Computed values

Ca2Pd12Si7 (space group P-3) by r2SCAN → states at the Fermi level 0.33 per eV per atom
MoMn5Co6 (space group Immm) by r2SCAN → magnetic moment 1.94 μB/atom
Ga3Al3As4Sb2 (space group Pmm2), neutral Al interstitial, 24-atom supercell by HSE06 → calculated widest gap near the Fermi level 0.280 eV, calculated gap between filled and empty levels 0.000 eV
TaWSe3Te (space group P3m1), -1.5% biaxial strain in the (0001) plane by rVV10 → density of states within about 0.2 eV of the Fermi level 0.671 states/eV per atom, energy relative to the unstrained cell 6.223 meV/atom, mean in-plane stress, positive in tension -2.589 GPa
gallium orthotantalate (space group Cmmm), +3% uniaxial deformation along [010] by r2SCAN → energy relative to the unstrained cell 6.657 meV/atom, uniaxial stress, positive in tension 6.342 GPa
aluminum(I) fluoride (space group P321) by r2SCAN → formation energy -2.52 eV/atom
Mg2Ir2Ga (space group P4/mbm) by r2SCAN → absorption of a small sphere in water (400 to 700 nm) 17 μm²/μm³, absorption of a small sphere in water (700 to 1350 nm) 4.3 μm²/μm³
InMoF6 (space group Fm-3m) by r²SCAN+U → formation energy -2.78 eV/atom
Fd-3m Si(100) on Cmcm InPO4(011) by r²SCAN+rVV10 with HSE06 band edges → valence offset (film less substrate) 2.89 eV, conduction offset (film less substrate) -0.520 eV
Rb2GdF5 (space group Pnma) by r2SCAN → volume 18.1 Å³/atom
CsSrNp2O7 (space group C2/m) by r²SCAN+U → volume 18.1 Å³/atom
Ag4TeO5 (space group I4/m), mobile electrons by r²SCAN + spin-orbit coupling (remark: The undoped crystal's own electrons and holes change the coefficient by 10 μV/K or more up to 10¹⁹ per cm³ at 300 K, up to 10¹⁹ at 600 K and up to 10²⁰ at 900 K, and the second set's often at heavier doping and lower temperature too. Those values hang on the gap, and on giving electrons and holes the same relaxation time. r2SCAN usually makes a gap too narrow. HSE06 gives these bands a gap of 0.86 eV) → highest power factor over relaxation time (with a coefficient of at least 100 microvolt per K, 600 K) 7.2 ×10¹⁰ W/(m K² s), highest power factor over relaxation time (with a coefficient of at least 100 microvolt per K, 900 K) 14 ×10¹⁰ W/(m K² s)
CuAl2-type Ta2Ni (space group I4/mcm) by EAM (force field) → lowest optical phonon at the zone centre (negative if imaginary) 75.55 cm⁻¹
wulfenite (lead molybdenum oxide) (space group I41/a), under 9 GPa pressure by r2SCAN → lowest optical phonon at the zone centre (negative if imaginary) 68.32 cm⁻¹, mean lattice thermal conductivity at 300 K 3.045 W/(m K), lattice thermal conductivity across the c axis at 300 K 3.239 W/(m K), lattice thermal conductivity along the c axis at 300 K 2.657 W/(m K), mean lattice thermal conductivity at 300 K with a single isotope of each element 3.053 W/(m K) [measured: PbMoO4 (I41/a) at ambient pressure: thermal conductivity = 1.5 W/(m K) (295 K, quoted from Pinnow et al.), thermal conductivity = 1.5 W/(m K) (along c); PbMoO4 (scheelite, I41/a) at ambient pressure: thermal conductivity = 1.5 W/(m K) (single crystal, 298 K)]
FePt2Rh (space group I-4m2), under 4 GPa pressure by SevenNet-l3i5 (machine-learned potential) → lowest optical phonon at the zone centre (negative if imaginary) 35.29 cm⁻¹
Ca2CuZn2As3 (space group P63/mmc), T/K = 300 by r2SCAN → frequency below which heat is carried in 100 nm grains (50%) 69 cm-1, frequency below which heat is carried in 100 nm grains (90%) 137 cm-1
BaTi2O5 (space group C2) by r2SCAN → electronic permittivity 4.89, ionic permittivity 29.1, refractive index 2.21, birefringence 0.064, reflectance below the gap 0.142, electronic polarisability 13.8 Å³ per formula unit
La2AuGe (space group Amm2) by PBEsol (remark: without LO-TO splitting) → highest zone-center phonon 153 cm-1
GdYb(PO4)2 (space group I-4m2) by r2SCAN → energy above hull 4 meV/atom, cohesive energy 6.12 eV/atom, density 5.98 g/cm³, formation energy with spin-orbit coupling -3.168 eV/atom
ZrRuCoP2 (space group I-4m2) by AM05 (remark: doubtful: it includes the strain energy of another functional's geometry) → formation energy -0.96 eV/atom
Mg2GaSn2 (space group Cmc21) by r2SCAN → interband ε2 (0.5 eV) 154, interband ε2 (0.75 eV) 126, interband ε2 (1 eV) 92, interband ε2 (1.25 eV) 71, interband ε2 (1.5 eV) 57, interband ε2 (2 eV) 30
Li6FeO6 (space group R-3) by r²SCAN+U → magnetisation 0.41 T, spin polarisation at Fermi level -100 %
tetragonal TiAlN2(001) [rock salt (100)]/trigonal Ti2O(10-10) interface by r²SCAN+rVV10 → work of separation 3.69 J/m², shortest distance across 2.16 Å, contact potential -2.11 eV
TiNbMoCu (space group F-43m), (001)-plane biaxial strain: +0.5% by PBEsol (remark: without LO-TO splitting) → highest zone-center phonon 237 cm-1
Hg2PbGeP4 (space group I-4) by PET-OMat-S (machine-learned potential) (remark: without LO-TO splitting) → highest zone-center phonon 327 cm-1
Au3AlGa2O6 (space group C2/m) by r2SCAN → lowest optical phonon at the zone centre (negative if imaginary) 103.2 cm⁻¹
AuCuIn2Te4 (space group I-42m) by PET-OMAD-S+D3(BJ) (machine-learned potential) → volume 30.1 Å³/atom
sphalerite zinc monoselenide, complex of Zn-site Li and the Zn vacancy by HSE06 (remark: Li_Zn–v_Zn can rearrange into a lower defect; shallow levels aren't counted) → highest stable charge 0 e, lowest stable charge -3 e
CuAu2InO6 (space group C2/c), mobile electrons by HSE06 + spin-orbit coupling → highest power factor over relaxation time (300 K) 14 ×10¹⁰ W/(m K² s), highest power factor over relaxation time (600 K) 22 ×10¹⁰ W/(m K² s), highest power factor over relaxation time (900 K) 24 ×10¹⁰ W/(m K² s)
La2ZrScGe2 (space group Immm), under 4 GPa pressure by HSE06 → density of states within about 0.2 eV of the Fermi level 0.920 states/eV per atom
calcium indium sulfide (space group Cmcm) by r2SCAN → electron effective mass 0.34 m_e
cubic C(100) deposited on orthorhombic RuGa2(010) by r²SCAN+rVV10 with HSE06 band edges → valence offset (film less substrate) -0.75 eV, conduction offset (film less substrate) 3.97 eV